Calculated properties

* Co1 Mo1 O6 Se1 [P21212]: r²SCAN+U+rVV10 V/N 12.2 Å³ per atom
* Ca1 Cu2 Hg1 O6 Ra2 [P4/mmm]: r²SCAN V/N 16.6 Å³ per atom
* N2 Sc3 Ti1 [P63/mmc], at a pressure of 6 GPa: PET-MAD-S 1.6 (machine-learned potential) V/N 14.0 Å³ per atom
* Ta1 W5 [P4/mmm], +2% (001) biaxial strain: PET-OMAD-S (machine-learned potential) V/N 16.3 Å³ per atom
* Ga4 Mn1 [Im-3m]: MACE-MPA-0 (machine-learned potential) V/N 17.9 Å³ per atom
* Cd3Hg2Se5 [Imm2]: r²SCAN V/N 29.2 Å³ per atom
* Ga1 Mo1 O5 Zn2 [P3m1]: r²SCAN+U V/N 11.5 Å³ per atom
* Au2 Ga4 Zr3 [C2/m]: r²SCAN V/N 18.1 Å³ per atom
* β-gallia [C2/m], -4.5% (001) biaxial strain: r²SCAN V/N 10.0 Å³ per atom; vs experimental value: unstrained Ga2O3 (C2/m): volume = 10.44 Å³/atom (273 K, diffraction)
* Ag2 Au1 Rb1 S2 [C2/m], +0.8% (010) biaxial strain: GGA-PBEsol V/N 27.8 Å³ per atom
* B1 Ge1 O5 Sc1 [C2/c]: r²SCAN V/N 9.1 Å³ per atom
* Zr4CN [Cmmm], +2% biaxial strain in the (010) plane: optB86b-vdW V/N 16.9 Å³ per atom